CeYP$_{2}$ [R-3m]
functional: DFT (r2SCAN)
5d-projected electron count per Ce site in the occupied bands: 2.1
4f-projected electron count per Ce site in the occupied bands: 1.1
occupied Ce 4f band centre relative to E$_{F}$: -0.37 eV
4d-projected electron count per Y site in the occupied bands: 1.9
3p-projected electron count per P site in the occupied bands: 3.9
occupied P 3p band centre relative to E$_{F}$: -2.33 eV

MnPdCu$_{2}$ [Pmmn]
functional: DFT (r2SCAN)
E$_{form}$: -0.19 eV/atom

10H-ZnS [P63mc], -0.8% biaxial strain in the (0001) plane
functional: Stillinger-Weber (force field)
average volume per atom: 19.6 Å³ per atom
measured: unstrained ZnS (10-layer polytype, P63mc): volume = 19.76 Å³/atom (diffraction)

distrontium rhodate (Sr$_{2}$RhO$_{4}$) [I4/mmm]
functional: DFT (r2SCAN)
reflectivity for light of wavelength 450 nm: 18 %
reflectivity for light of wavelength 550 nm: 21 %
reflectivity for light of wavelength 633 nm: 18 %
reflectivity for light of wavelength 650 nm: 18 %

12L-perovskite Ba$_{4}$CeIr$_{3}$O$_{12}$, 193Ir Mössbauer spectroscopy
functional: DFT (r2SCAN)
mean IS (vs. metallic Ir): -0.81 mm/s

Fr$_{2}$LiBiBr$_{6}$ [Fm-3m]
functional: hybrid DFT (HSE06)
calculated direct gap E$_{g}$^dir: 4.10 eV
calculated E$_{g}$ (with SOC): 2.75 eV
calculated smallest direct gap including spin–orbit coupling (SOC): 3.14 eV

SrGaSn [P6$_{3}$/mmc]
functional: DFT (r2SCAN)
PDOS(E$_{F}$) of strontium 4d orbitals per eV per atom of Sr: 0.19
PDOS(E$_{F}$) of gallium 4s orbitals per eV per atom of Ga: 0.059
PDOS(E$_{F}$) of gallium 4p orbitals per eV per atom of Ga: 0.11
PDOS(E$_{F}$) of tin 5s orbitals per eV per atom of Sn: 0.011
PDOS(E$_{F}$) of tin 5p orbitals per eV per atom of Sn: 0.11

Mg4Ag3Sn [Im-3m]
functional: DFT (r2SCAN)
bulk elastic modulus: 65 GPa

PtAsP [P2$_{1}$3]
functional: r2SCAN + spin-orbit coupling
valence-band spin-splitting energy: 50 meV
SOC-induced conduction-band spin splitting: 0.00 meV

ordered K$_{0.5}$Na$_{0.5}$NbO$_{3}$ [P4/mmm], superlattice with 1/1 periodicity
functional: DFT (PBEsol)
E$_{form}$: -2.58 eV/atom

Mg$_{3}$Al$_{14}$O$_{24}$ [Cm], nickel incorporated on the magnesium sublattice ($\mathrm{Ni_{Mg}}$), Wyckoff site 2a, x = 0.17, y = 0, z = 0.42
functional: hybrid DFT (HSE06)
trap level E$_{t}$ − E$_{v}$ (+/0): 1.31 eV
trap depth E$_{c}$ − E$_{t}$ (+/0): 5.12 eV
trap level E$_{t}$ − E$_{v}$ (0/-): 5.04 eV
trap depth E$_{c}$ − E$_{t}$ (0/-): 1.39 eV

NiAuF$_{5}$ [C2/c]
functional: hybrid DFT (HSE06)
maximum absolute local magnetic moment on Ni (atomic-sphere integration): 1.75 μ_B

La8MgCu2 [C2/m]
functional: DFT (r2SCAN)
distance between the nearest lanthanum and copper atoms: 2.81 Å
distance between the nearest lanthanum and magnesium atoms: 3.37 Å

CNdRh3 [Pm-3m, No. 221]
functional: DFT (r2SCAN)
shear elastic modulus: 70.7 GPa
tensile modulus: 190 GPa
Poisson ratio (ν): 0.34
crystallographic density D$_{x}$: 10.4 g/cm3
bulk modulus (K): 202 GPa
universal anisotropy index A^U: 0.00

Ni on amorphous ZrO2
functional: r2SCAN with HSE06 band edges
remark: a learned potential made the glass; doubtful
φ$_{Bp}$: 3.609 eV
measured: Ni on ZrO2: Schottky barrier for holes = 3.76 eV (single crystal, (001) face, yttria-stabilised substrate, 0.5 monolayer Al at interface, XPS)

Ni-diopside (CaNiSi$_{2}$O$_{6}$), temperature: 300
functional: hybrid DFT (HSE06)
remark: without scattering by spins
phonon thermal conductivity in the direction of highest conductivity at 300 K from HSE06 Boltzmann transport calculations: 9.80 W m⁻¹ K⁻¹
HSE06-BTE average κ$_{lat}$ at 300 K with no isotope scattering: 7.06 W m⁻¹ K⁻¹
lattice thermal conductivity κ$_{a}$ at 300 K (Boltzmann transport, HSE06 hybrid functional): 5.88 W m⁻¹ K⁻¹
lattice thermal conductivity along the b axis at 300 K from the Boltzmann transport equation with HSE06: 5.36 W m⁻¹ K⁻¹
phonon thermal conductivity along c at 300 K from Boltzmann transport calculations with the HSE06 hybrid functional: 9.60 W m⁻¹ K⁻¹

TiV$_{5}$Mo$_{6}$ [Immm]
functional: DFT (r2SCAN)
shear elastic modulus: 46.5 GPa
tensile modulus: 131 GPa
Poisson ratio (ν): 0.40
crystallographic density D$_{x}$: 8.39 g/cm3
bulk modulus (K): 225 GPa
universal anisotropy index A^U: 2.1

CsUSeS [R3m]
functional: r2SCAN+rVV10
EFG V$_{zz}$ (Cs): -15.9 ×10²¹ V/m²
(V$_{xx}$ − V$_{yy}$)/V$_{zz}$ at the Cs site: 0.00
unsigned quadrupole coupling constant (QCC) of Cs: 1.32 MHz
highest NQR transition frequency for Cs: 0.283 MHz
EFG V$_{zz}$ (Se): 0.82 ×10²¹ V/m²
(V$_{xx}$ − V$_{yy}$)/V$_{zz}$ at the Se site: 0.00

Zr$_{2}$NbB$_{6}$ [P6/mmm]
functional: DFT (r2SCAN)
σ$_{abs}$/V for a small spherical nanoparticle in water at λ = 400–700 nm: 16 μm²/μm³
σ$_{abs}$/V for a small spherical nanoparticle in water at λ = 700–1350 nm: 7.0 μm²/μm³

TiGeSi [Fdd2]
functional: DFT (r2SCAN)
density of states at the Fermi level: 0.36 per eV per atom

Nb$_{5}$Ge$_{2.25}$Ga$_{0.75}$ [I4/mcm], randomly substituted solid solution
functional: DFT (r2SCAN)
average volume per atom: 16.7 Å³ per atom

glassy Sb$_{27}$Ge$_{17}$Te$_{50}$Se$_{6}$
functional: r2SCAN+rVV10
remark: a learned potential made the glass; this method failed its lab check; its conductivities tend to be low
Allen-Feldman thermal conductivity at 300 K: 0.146 W m⁻¹ K⁻¹
D$_{th}$ at 300 K: 0.122 mm²/s

nickelaustinite CaNi(AsO$_{4}$)(OH)
functional: r2SCAN+U
second-order elastic constant C$_{11}$: 180 GPa
second-order elastic constant C$_{12}$: 60.9 GPa
second-order elastic constant C$_{13}$: 67.4 GPa
second-order elastic constant C$_{22}$: 153 GPa
second-order elastic constant C$_{23}$: 62.2 GPa
second-order elastic constant C$_{33}$: 218 GPa

LaHfNbO$_{6}$ [P-31c], T = 600 K
functional: DFT (r2SCAN)
heat-carrier mean free path (median): 6.4 nm
median group velocity of heat-carrying phonons: 2.4 km/s
median τ of heat-carrying phonons: 2.5 ps

Fe$_{4}$CoNiPd$_{2}$Al$_{8}$ [P3m1]
functional: r2SCAN+rVV10
remark: the magnetic order is undecided
largest local moment: 2.73 μ_B
magnetization: 0.54 T
unsigned degree of spin polarisation at E$_{F}$: 27 %
energy gain of the FM state over the most stable alternative spin configuration: 2 meV per magnetic atom

F-43m BN(110) on Fm-3m SrO(100), fit 2
functional: r2SCAN+rVV10
ideal work of separation: 1.34 J/m^2
minimum interfacial distance: 1.50 Å
interface dipole Δ: 4.27 eV

Ca$_{3}$Zr$_{2}$O$_{7}$ [Cmcm]
functional: DFT (r2SCAN)
EFG V$_{zz}$ (Zr): 3.62 ×10²¹ V/m²
(V$_{xx}$ − V$_{yy}$)/V$_{zz}$ at the Zr site: 0.64
unsigned quadrupole coupling constant (QCC) of Zr: 15.4 MHz
highest NQR transition frequency for Zr: 4.33 MHz

Fe2Pd7 [Fmmm]
functional: DFT (r2SCAN)
remark: metallic, and in good metals electrons carry most of the heat
bulk-to-shear modulus ratio: 2.97
speed of longitudinal sound waves: 4.89 km/s
shear sound velocity: 2.35 km/s
mean acoustic wave velocity: 2.65 km/s
Θ$_{D}$: 323 K
minimal lattice thermal conductivity (k$_{min}$): 0.90 W m⁻¹ K⁻¹

LaTiAg6 [Pm]
functional: DFT (r2SCAN)
average volume per atom: 19.9 Å³ per atom

Y$_{4}$C$_{5}$(110) on top of CaO$_{2}$(001)
functional: r2SCAN+rVV10
minimum interfacial distance: 2.09 Å
interface dipole Δ: -0.721 eV

Zr$_{2}$Ti$_{3}$Co$_{4}$ [P2$_{1}$/c]
functional: DFT (r2SCAN)
Drude plasma energy ħΩ_p: 2.03 eV
√⟨v_F²⟩: 1.70 ×10⁵ m/s
product of resistivity and mean free path: 22.3 ×10⁻¹⁶ Ω m²
ω$_{p}$,min: 1.71 eV
maximum Drude plasma frequency: 2.20 eV
ρ$_{0λ}$ along the best axis: 19.0 ×10⁻¹⁶ Ω m²

hafnium oxide (HfO$_{2}$) [P4$_{2}$/nmc]
functional: DD-r2SCANH with spin-orbit coupling
DD-r²SCANH direct–fundamental gap difference E$_{g}$,dir − E$_{g}$: 0.07 eV